DFT results

PuScTlBr₆ (space group P3̄1c, no. 163) by r²SCAN+U -> Tl-site Vzz -1.39 ×10²¹ V/m², EFG asymmetry parameter η at the Tl site 0.19, Sc-site Vzz -1.11 ×10²¹ V/m², EFG asymmetry parameter η at the Sc site 0.53, size of the Sc NMR quadrupolar coupling CQ 5.89 MHz, highest NQR transition frequency for Sc 1.22 MHz
FeMnMg₁₄O₁₆ (space group Pmmm, no. 47) by r²SCAN+U -> average electron effective mass 0.37 mₑ
Ti₆Sr₂O₁₃ (space group C2/m, no. 12) by GW (G0W0@r²SCAN+U) -> quasiparticle weight at the valence band maximum 0.63, CBM quasiparticle weight Z 0.68
ZnLa₃N (space group Pm3̄m, no. 221) by r²SCAN+rVV10 -> L* 82, a* (CIELAB colour) -2, CIELAB b* (+ yellow, − blue) 5, CIELAB chroma 6
CuSiAsTe (space group R3m) by r2SCAN meta-GGA -> mean atomic volume 23.4 Å³/atom
AgGa5 (space group P4/mmm) by r2SCAN meta-GGA -> N_4d(EF) of Ag in states/(eV·Ag atom) 0.063, N_4s(EF) of Ga in states/(eV·Ga atom) 0.13, N_4p(EF) of Ga in states/(eV·Ga atom) 0.27
ZrMnMgS₄ (space group Imma, no. 74) by r2SCAN meta-GGA -> G-modulus 24.3 GPa, modulus of elasticity 65.2 GPa, ν 0.34, mass per unit volume 3.29 g/cm³, B 69.7 GPa, universal elastic anisotropy index 1.2
Mo₃Se₂S₂Te₂ (space group Cm, no. 8) by r²SCAN+SOC -> directionally averaged hole effective mass (harmonic mean) 0.986 mₑ
InZn₃Sr₂ (space group Cm, no. 8) by r2SCAN meta-GGA -> bulk modulus K 38 GPa
Rh₂CoHf (space group P4/mmm, no. 123) by r2SCAN meta-GGA -> Co–Rh nearest-neighbor distance 2.71 angstrom, Hf–Rh nearest-neighbor distance 2.71 angstrom
Co₆ZrYB₄ (space group Pmmm, no. 47) by r2SCAN meta-GGA -> Y-site Vzz 15.5 ×10²¹ V/m², EFG asymmetry parameter η at the Y site 0.04, Zr-site Vzz 4.46 ×10²¹ V/m², EFG asymmetry parameter η at the Zr site 0.21, size of the Zr NMR quadrupolar coupling CQ 19.0 MHz, highest NQR transition frequency for Zr 5.65 MHz
FeMoV₂ (space group Fm3̄m, no. 225) by BLYP -> bulk modulus K 207 GPa
TaPd2Ga (space group P4/mmm) by MACE-MPA-0 (machine-learned potential) -> Hill shear modulus 58.70 GPa, E_VRH 157.7 GPa, elastic tensor component C11 239.3 GPa, elastic tensor component C12 125.0 GPa, elastic tensor component C13 137.2 GPa, elastic tensor component C33 234.2 GPa
ferberite (WFeO₄) (space group P2/c, no. 13), lattice parameters and atomic positions from r2SCAN+U by G0W0@HSE06 -> theoretical Eg^dir 2.27 eV
BiInCa₂N (space group P4/mmm, no. 123) by r2SCAN meta-GGA -> mean Ca Bader volume 13.9 Å³, mean In Bader volume 23.9 Å³, mean Bi Bader volume 45.3 Å³, mean N Bader volume 16.9 Å³
NpIn₂Br₄Cl₂ (space group C2/m, no. 12) by r²SCAN+U -> formation enthalpy -1.38 eV per atom
AuSc₂Se (space group Cmcm, no. 63) by r2SCAN meta-GGA -> Sc–Se nearest-neighbor distance 2.73 angstrom, Sc–Au nearest-neighbor distance 2.79 angstrom
orthorhombic ZnGeN₂ by r²SCAN+rVV10 -> theoretical Eg^dir 2.30 eV [expt.: band gap = 3.2 eV (powder, diffuse reflectance at room temperature)]
InCu₁₀La (space group Pmmm, no. 47) by r2SCAN meta-GGA -> In 5s orbital occupancy per atom 1.4, band center ε_5s − EF of occupied In states -5.64 eV, In 5p orbital occupancy per atom 2.6, band center ε_5p − EF of occupied In states -3.47 eV
ZrRhBi (space group F-43m) by TPSSh -> theoretical smallest valence-to-conduction band gap at the same k-point 1.670 eV
ordered Cd₀.₄Zn₀.₆S₀.₄Se₀.₆ (space group Imm2, no. 44) by HSE06 hybrid DFT -> theoretical smallest valence-to-conduction band gap at the same k-point 1.969 eV
NbBi₃O₇ (011̄) surface (space group P1̄, no. 2) by r²SCAN+rVV10 -> surface energy 0.65 J/m²
InCu₃BaS₄ (space group Ama2, no. 40), Ge at the In position (Ge(In)), substitution level 1/4 by PET-OMAD-S (machine-learned potential) -> energy of substitution 0.97 eV
BiSeBr (space group P2₁/m, no. 11), +3.38% shear, axes [010] and [100] by HSE06+D3 (remark: without LO-TO splitting) -> ω_max(Γ) 186 cm⁻¹ [expt.: BiSeBr (Pnma): highest zone-centre phonon = 180 cm⁻¹ (film, Raman)]